- wurtzite cadmium telluride: PBEsol0 computed energy band gap 1.90 eV; vs experimental value: CdTe (P63mc): band gap 1.47 eV (film, UV-Vis absorption)
- Pd₅CuIn₂ [Pbam]: r2SCAN computed energy band gap 0.00 eV
- tellurium tetrachloride [C2/c]: r2SCAN, corrected for spin-orbit coupling computed energy band gap 3.14 eV
- Zr₃MoPt₂Si₃ [Amm2]: HSEsol computed energy band gap 0.00 eV